Computed values

In the lab, Sb2Te3 (R-3m) shows a shear modulus of 18 GPa (polycrystal, 300 K, resonant ultrasound), a Young's modulus of 45 GPa (polycrystal, 300 K, resonant ultrasound), a density of 6.5 g/cm³ (300 K) and a bulk modulus of 44.8 GPa (single crystal). With r2SCAN+rVV10, we obtain for Sb2Te3 (C2/m, monoclinic) a shear modulus of 10.4 GPa, a Young's modulus of 26.9 GPa, a Poisson ratio of 0.29, a density of 6.25 g/cm³, a hydrostatic bulk modulus of 19.0 GPa and a universal anisotropy index of 12. Calculations on Ti5WO13 (P-1, triclinic) with r2SCAN meta-GGA yield a shear modulus of 90 GPa and a Young's modulus of 228 GPa. Calculations on Nd3SbO7 (Cmcm, orthorhombic) with r2SCAN meta-GGA yield a shear modulus of 79.2 GPa, a Young's modulus of 200 GPa, a Poisson ratio of 0.26, a density of 7.00 g/cm³, a hydrostatic bulk modulus of 137 GPa and a universal anisotropy index of 0.28. With r2SCAN meta-GGA, we obtain for MgNiPdIn (F-43m) a shear modulus of 35.6 GPa, a Young's modulus of 97.4 GPa, a Poisson ratio of 0.37, a density of 8.12 g/cm³, a hydrostatic bulk modulus of 122 GPa and a universal anisotropy index of 5.5. With r2SCAN meta-GGA, we obtain for Co7Ga3 (C2/m, monoclinic) a shear modulus of 88.9 GPa, a Young's modulus of 230 GPa, a Poisson ratio of 0.29, a density of 8.93 g/cm³, a hydrostatic bulk modulus of 184 GPa and a universal anisotropy index of 1.3. Calculations on Cs4Bi2CdCl12 (R-3m, rhombohedral) with r2SCAN+rVV10 yield a shear modulus of 9.2 GPa, a Young's modulus of 23.9 GPa, a Poisson ratio of 0.30, a density of 4.08 g/cm³, a hydrostatic bulk modulus of 19.5 GPa and a universal anisotropy index of 0.05. With r2SCAN meta-GGA, we obtain for SrCo2GeAs (I4mm, tetragonal) a shear modulus of 49.8 GPa, a Young's modulus of 120 GPa, a Poisson ratio of 0.21, a density of 6.58 g/cm³, a hydrostatic bulk modulus of 64.5 GPa and a universal anisotropy index of 1.3. Calculations on CuIn3Sb2Te2 (Cm, monoclinic) with r2SCAN+rVV10 yield a shear modulus of 21 GPa and a Young's modulus of 55 GPa. With r2SCAN meta-GGA, we obtain for SrNiHfS3 (P2_1/m, monoclinic) a shear modulus of 40.6 GPa, a Young's modulus of 104 GPa, a Poisson ratio of 0.28, a density of 5.82 g/cm³, a hydrostatic bulk modulus of 75.7 GPa and a universal anisotropy index of 0.86. With r2SCAN meta-GGA, we obtain for V6CoSi (Pm-3) a shear modulus of 102 GPa and a Young's modulus of 263 GPa. With r2SCAN meta-GGA, we obtain for Sr2Ir4AlSi3 (P-4m2, tetragonal) a shear modulus of 64.3 GPa, a Young's modulus of 168 GPa, a Poisson ratio of 0.31, a density of 9.85 g/cm³, a hydrostatic bulk modulus of 145 GPa and a universal anisotropy index of 0.18. Calculations on MgZr4C5 (I4/m, tetragonal) with r2SCAN meta-GGA yield a shear modulus of 113 GPa and a Young's modulus of 284 GPa. With r2SCAN meta-GGA, we obtain for Ti2RhPt9 (P4/mmm) a shear modulus of 102 GPa, a Young's modulus of 270 GPa, a Poisson ratio of 0.32, a density of 18 g/cm³, a hydrostatic bulk modulus of 254 GPa and a universal anisotropy index of 0.33. With r2SCAN meta-GGA, we obtain for Lu2In (P6_3/mmc, hexagonal) a shear modulus of 36.1 GPa, a Young's modulus of 91.1 GPa, a Poisson ratio of 0.26, a density of 9.91 g/cm³, a hydrostatic bulk modulus of 63.6 GPa and a universal anisotropy index of 0.43. With r2SCAN meta-GGA, we obtain for Ca2Ga3 (Cmcm) a shear modulus of 17 GPa and a Young's modulus of 44 GPa. Calculations on Mn4RhPd3 (Pmmm, orthorhombic) with r2SCAN meta-GGA yield a shear modulus of 71.1 GPa, a Young's modulus of 184 GPa, a Poisson ratio of 0.29, a density of 9.17 g/cm³, a hydrostatic bulk modulus of 145 GPa and a universal anisotropy index of 1.3. Calculations on Ca2NiCu3Ge4 (P-4m2) with r2SCAN meta-GGA yield a shear modulus of 32.2 GPa, a Young's modulus of 86.4 GPa, a Poisson ratio of 0.34, a density of 6.05 g/cm³, a hydrostatic bulk modulus of 89.9 GPa and a universal anisotropy index of 0.19. With r2SCAN meta-GGA, we obtain for CaNi4As3 (P4/mmm, tetragonal) a shear modulus of 42.9 GPa, a Young's modulus of 114 GPa, a Poisson ratio of 0.33, a density of 6.85 g/cm³, a hydrostatic bulk modulus of 111 GPa and a universal anisotropy index of 0.71. With r2SCAN meta-GGA, we obtain for Nb12InSb3 (Pmmm, orthorhombic) a shear modulus of 63.5 GPa, a Young's modulus of 170 GPa, a Poisson ratio of 0.34, a density of 8.95 g/cm³, a hydrostatic bulk modulus of 175 GPa and a universal anisotropy index of 0.35. With r2SCAN meta-GGA, we obtain for NaZnP (P4/nmm, tetragonal) a shear modulus of 30.0 GPa, a Young's modulus of 74.9 GPa, a Poisson ratio of 0.25, a density of 3.55 g/cm³, a hydrostatic bulk modulus of 49.0 GPa and a universal anisotropy index of 0.53. With r2SCAN meta-GGA, we obtain for CaNi5Ge3 (P4/mbm, tetragonal) a shear modulus of 56.6 GPa, a Young's modulus of 148 GPa, a Poisson ratio of 0.30, a density of 7.28 g/cm³ and a hydrostatic bulk modulus of 125 GPa. In the lab, AlSi2ON3 (β, P63/m) shows a Young's modulus of 230 GPa (ceramic). Calculations on AlSi2ON3 (P21/m) with GGA-PBEsol yield a shear modulus of 84 GPa and a Young's modulus of 223 GPa. Calculations on double perovskite Ca2MgTeO6 with r2SCAN meta-GGA yield a shear modulus of 82.3 GPa, a Young's modulus of 206 GPa, a Poisson ratio of 0.25, a density of 4.67 g/cm³, a hydrostatic bulk modulus of 140 GPa and a universal anisotropy index of 0.10. With r2SCAN meta-GGA, we obtain for MnPd4Cu4 (I4/mmm) a shear modulus of 57.4 GPa, a Young's modulus of 154 GPa, a Poisson ratio of 0.34, a density of 10.1 g/cm³, a hydrostatic bulk modulus of 164 GPa and a universal anisotropy index of 1.2.